DFT results

r2SCAN meta-GGA predicts that SrHg₂Sn₂ (C2/m) has a volume of 28.4 Å³ per atom.

DFT (PBEsol) predicts that Li2CN2 (I4/mmm) (-3% biaxial strain in the (001) plane) has a volume of 11.1 Å³ per atom. Experiment gives unstrained Li2CN2 (I4/mmm) a volume of 11.78 Å³/atom (diffraction).

r2SCAN meta-GGA gives FeTc₂O₄ (Imm2) a volume of 11.1 Å³ per atom.

DFT (PBE) predicts that Bi₃O₄Cl (C2/c) has a volume of 19.9 Å³ per atom. As measured, it has a volume of 18.66 Å³/atom (293 K, diffraction).